| compound | unit cell volume [Å³], experimental |
|---|---|
| CeB6 (cubic, Pm-3m, 7 atoms per cell) | 70.39 |
| SrH6C4O7 (P21, 36 atoms per cell, 298 K, diffraction) | 365.4 |
| YbRhIn (Pnma, 12 atoms per cell, X-ray diffraction) | 243.6 |
| NiS2 (pyrite type, Pa-3, Z = 4, stoichiometric synthetic sample, X-ray powder diffraction) | 183 |
| Zn3As2O6 (P21/c, Z = 4, 120 K, diffraction) | 669.7 |
| GdScO3 (Pnma, Z = 4, diffraction) | 249.5 |
| YbAuAl (Pnma, Z = 4, X-ray diffraction) | 250.2 |
| Ge2Sb2Te5 (hexagonal, P-3m1, 9 atoms per cell) | 266.5 |
| YCu5 (P6/mmm, Z = 1, diffraction) | 88.88 |
| Ba3Cr2WO9 (hexagonal BaTiO3 type, P63/mmc, Z = 2) | 409.5 |
| Sn2OF5 (C2/m, 32 atoms per cell, 293 K, diffraction) | 454 |
| MnTe (α, zinc blende, F-43m, Z = 4, 298 K) | 254.6 |